First-principles data

1. rhombohedral Al₂MgN₄Zr (R3̄m, #166): HSE06 computed minimum direct energy gap 3.09 eV, computed SOC-corrected band gap 2.71 eV
2. C14H12Fe2N2O6 (P21/c): HSE06 computed minimum direct energy gap 3.57 eV, computed SOC-corrected band gap 3.53 eV
3. monoclinic CaGaLiN₂ (P2₁/c, #14): HSE06 computed minimum direct energy gap 3.50 eV
4. monoclinic BLiO₅U (P2₁/c, #14): HSE06 computed minimum direct energy gap 3.95 eV, computed SOC-corrected band gap 3.77 eV, computed direct band gap with SOC 3.77 eV
5. Ag3TaBr2Cl6 (C2/m): HSE06 computed minimum direct energy gap 2.21 eV, computed SOC-corrected band gap 2.09 eV, computed direct band gap with SOC 2.11 eV
6. monoclinic BeBr₄InNa (P2₁/m, #11): r2SCAN+rVV10 computed minimum direct energy gap 4.03 eV
7. tetragonal Mg₂O₁₂Pb₂TlV₃ (I4₁/acd, #142): r2SCAN+U computed minimum direct energy gap 2.25 eV
8. C9H18O5 (P21): r2SCAN+rVV10 computed minimum direct energy gap 5.64 eV
9. Cs3Ir2H9 (P63/mmc): HSE06 computed minimum direct energy gap 3.60 eV, computed SOC-corrected band gap 3.47 eV, computed direct band gap with SOC 3.54 eV
10. monoclinic CsF₆LaRb₂ (C2/m, #12): HSE06 computed minimum direct energy gap 7.58 eV, computed SOC-corrected band gap 7.50 eV
11. monoclinic CoRbS₃Zr (P2₁/m, #11): HSE06 computed minimum direct energy gap 1.17 eV
12. orthorhombic Cd₂Mg₂RbSb₃ (Pmmm, #47): HSE06 computed minimum direct energy gap 0.80 eV, computed SOC-corrected band gap 0.61 eV, computed direct band gap with SOC 0.61 eV
13. monoclinic CoI₄K₂ (P2₁/m, #11): HSE06 computed minimum direct energy gap 3.43 eV, computed SOC-corrected band gap 3.19 eV
14. (NH4)3Al2(PO4)3 (C2/c): HSE06 computed minimum direct energy gap 6.84 eV, computed SOC-corrected band gap 6.84 eV
15. monoclinic CoLa₃NiO₈Sr (Pm, #6): HSE06 computed minimum direct energy gap 2.26 eV
16. monoclinic Hf₂O₁₂P₂Se (Cc, #9): HSE06 computed minimum direct energy gap 5.59 eV, computed SOC-corrected band gap 5.56 eV, computed direct band gap with SOC 5.58 eV
17. tetragonal Ba₃O₄Pt (P4/mbm, #127): HSE06 computed minimum direct energy gap 1.30 eV
18. triclinic Cl₈KScSn₂ (P1̄, #2): r2SCAN+rVV10 computed minimum direct energy gap 3.39 eV, computed SOC-corrected band gap 3.25 eV
19. orthorhombic OSiSr₃ (Pnma, #62): HSE06 computed minimum direct energy gap 0.70 eV; vs observed: band gap 0.84 eV (powder, diffuse reflectance)
20. Rb2PuI4Cl2 (P-1): HSE06 computed minimum direct energy gap 1.51 eV
21. h-BN (P63/mmc): HSE06 computed minimum direct energy gap 6.02 eV, computed SOC-corrected band gap 5.52 eV; vs observed: band gap 6.4 eV (hexagonal, approximate); BN (hexagonal (h-BN), P63/mmc): smallest direct gap 6.45 eV (film, doped, 300 K, photocurrent excitation spectroscopy)
22. rhombohedral Al₃Mg₂S₈Ti (R3̄m, #166): r²SCAN computed minimum direct energy gap 0.60 eV
23. rhombohedral chromium(III) oxide (R3̄c, #167), geometry: r2SCAN+U: r2SCAN0 computed minimum direct energy gap 6.10 eV; vs observed: Cr2O3 (corundum, R-3c): smallest direct gap 3.2 eV (film, 300 K, UV-Vis-IR absorption)
24. MgGa2S4 (C2/c): HSE06+D3 computed minimum direct energy gap 3.37 eV
25. tetragonal Br₅K₃Zn (I4/mcm, #140): HSE06 computed minimum direct energy gap 4.89 eV, computed SOC-corrected band gap 4.66 eV
26. monoclinic Ca₂O₆TaY (Pc, #7): r²SCAN computed minimum direct energy gap 5.07 eV, computed SOC-corrected band gap 4.93 eV
27. rhombohedral F₆HfHg (R3̄, #148): HSE06 computed minimum direct energy gap 6.26 eV, computed SOC-corrected band gap 5.52 eV, computed direct band gap with SOC 6.11 eV
28. orthorhombic Br₂CaClNa (Cmcm, #63): r2SCAN+rVV10 computed minimum direct energy gap 5.01 eV
29. Ra2LuAsO6 (Fm-3m): r²SCAN computed minimum direct energy gap 3.39 eV
30. CsRbPbCl4 (I4mm): HSE06 computed minimum direct energy gap 3.35 eV, computed SOC-corrected band gap 2.42 eV, computed direct band gap with SOC 2.42 eV
31. monoclinic BeI₄KRb (P2₁/m, #11): HSE06 computed minimum direct energy gap 4.95 eV, computed SOC-corrected band gap 4.67 eV, computed direct band gap with SOC 4.67 eV
32. tetragonal CaCs₂H₄ (I4/mmm, #139): r²SCAN computed minimum direct energy gap 3.47 eV